Q: What does hybrid DFT (HSE06) give for Ti2Mg3O7 (Cmc21)?
A: The calculated band gap is 4.56 eV.

Q: What does DFT (r2SCAN) give for La4Cu2N (I4/mmm)?
A: The calculated band gap is 0.00 eV.

Task: estimate the hybrid DFT (HSE06) result for Au6PdCd (I4/mmm) (at 6 GPa).
Answer: calculated band gap 0.00 eV

Task: estimate the MS2 result for cubic NbC (+3.38% shear, axes [110] and [001]).
Answer: calculated band gap 0.00 eV
As measured, unstrained NbC (Fm-3m) has a band gap of 0 eV (a metal, no gap).

Task: estimate the HSE03 result for GaAl3P2Bi2 (R3m) (biaxially strained by -1.5% in the (0001) plane).
Answer: calculated band gap 0.00 eV

Q: What does hybrid DFT (HSE06) give for As4Se4 (P21/c)?
A: The calculated band gap is 1.79 eV.
As measured, As4Se4 (amorphous) has an optical gap of 1.55 eV (298 K, photon energy where absorption coefficient is about 8 cm-1, optical transmission).

Q: What does hybrid DFT (HSE06) give for Li2SrMnBr6 (R3)?
A: The calculated band gap is 5.08 eV.

Q: What does HSE06@PBE give for Zr2SrBaO6 (P4/mmm)?
A: The calculated band gap is 5.09 eV.

Q: What does hybrid DFT (HSE06) give for ZnSb (P21/c)?
A: The calculated band gap is 0.54 eV.
Experiment gives ZnSb (Pbca) a band gap of 0.5 eV.

Task: estimate the DFT (r2SCAN) result for Pb3As2O8 (P21/c).
Answer: calculated band gap 3.93 eV

Task: estimate the hybrid DFT (HSE06) result for SnCa2Na4P4 (Cc).
Answer: calculated band gap 1.56 eV

Q: What does r2SCAN+D4 give for Zn3CdO2S2 (C2) (+1% biaxial strain in the (001) plane)?
A: The calculated band gap is 1.35 eV.